Task: estimate the r2SCAN+rVV10 result for Hg2GePo4 in I-4.
Answer: EFG asymmetry (Ge) 0.00, principal EFG component Vzz at the Po site 73.6 ×10²¹ V/m² and EFG asymmetry (Po) 0.35

Task: estimate the r²SCAN result for Pt_{Ge}^0 (site 2 of 3) in Sr2Pt3InGe4 in P-4m2 (30-atom cell).
Answer: electronic density of states near the Fermi level (within about 0.4 eV) 0.399 states/eV per atom

Task: estimate the r²SCAN result for Li4Mn4CN2S in Pnc2.
Answer: total magnetic moment per atom 0.00 μB per atom

Q: What does r2SCAN+rVV10 give for PbBi2Te2Se2 in P2/m (+3% uniaxial strain along [100])?
A: The average electron effective mass is 0.26 mₑ.

Q: What does PET-OMAD-S+D3(BJ) (machine-learned potential) give for As4S3O in P1 (+1.5% biaxial strain in the (001) plane)?
A: The lowest ω_opt(Γ) (< 0 if imaginary) is 33.94 cm^-1.

Q: What does r²SCAN give for C15 HfMo2?
A: The modulus of rigidity is 71 GPa and the Young's modulus E is 191 GPa.

Task: estimate the r²SCAN result for Ni3AuGa2 in P4/mmm.
Answer: absorption cross section per unit volume of a small sphere in water from 400 to 700 nm 26 μm²/μm³ and absorption cross section per unit volume of a small sphere in water from 700 to 1350 nm 5.1 μm²/μm³

Q: What does r²SCAN give for CaNb4O11 in P6322 (at 300 K)?
A: The lattice thermal conductivity along the a axis is 1.6 W/mK, the lattice thermal conductivity along the b axis is 1.6 W/mK and the lattice part of the thermal conductivity along c is 2.4 W/mK.

Q: What does r²SCAN give for Zr2AsTe in P63/mmc?
A: The shortest Zr–As distance is 2.66 Å and the shortest Zr–Te distance is 3.03 Å.

Task: estimate the Boltzmann equation in r2SCAN result for ThFe4Sb12 in Im-3 (temperature: 300).
Answer: mean ratio of phonon line width to phonon frequency at 300 K (DFT-BTE, r2SCAN) 1.06 %

Q: What does r²SCAN give for KLiSi2O5 in P21 (at 600 K)?
A: The median group speed of heat-carrying modes in the direction of poorest heat conduction is 1.6 km/s and the median phonon scattering time for heat-carrying modes in the direction of poorest heat conduction is 0.93 ps.

Task: estimate the r²SCAN result for ZnAl2GeN4 in I-42m.
Answer: E_above_hull 9 meV per atom, E_coh 4.94 eV atom⁻¹ and mass density 4.74 g/cc

Task: estimate the r2SCAN+rVV10 result for Sb0.52Te0.14Se0.21S0.13 glass (remark: a learned potential made the glass; its conductivities tend to be high).
Answer: Cahill-Pohl minimum thermal conductivity at 300 K 0.26 W/mK, Cahill-Pohl minimum thermal conductivity at high temperature 0.27 W/mK, longitudinal elastic wave speed 2.31 km/s and shear sound velocity 1.24 km/s

Task: estimate the HSE06 result for H_{i} in In–Ga–Zn–O glass (14.3 at.% In, 14.3 at.% Ga, 14.3 at.% Zn and 57.1 at.% O) (mean over sites) (remark: this method failed its lab check; a learned potential made the glass; only 1 of 12 sites gave a value).
Answer: (+/0) defect level above the top of the valence band 3.79 eV, (+/0) defect level below the bottom of the conduction band -1.01 eV, (0/-) defect level above the top of the valence band 3.01 eV and (0/-) defect level below the bottom of the conduction band -0.22 eV

Q: What does r2SCAN+rVV10 give for Mg7Bi3N2 in Cmmm?
A: The plasma frequency is 3.15 eV, the root-mean-square Fermi velocity is 4.98 ×10⁵ m/s, the ρ·λ is 26.0 ×10⁻¹⁶ Ω m², the minimum plasma frequency is 2.98 eV, the maximum plasma frequency is 3.26 eV and the ρλ along the most favorable axis is 24.6 ×10⁻¹⁶ Ω m².

Q: What does the RPA on the volume (on r2SCAN's orbitals) give for dilithium tungstate(IV)?
A: The volume in the random-phase approximation is 10.19 Å3/atom.
Experimentally, it has a volume of 10.36 Å³/atom (diffraction).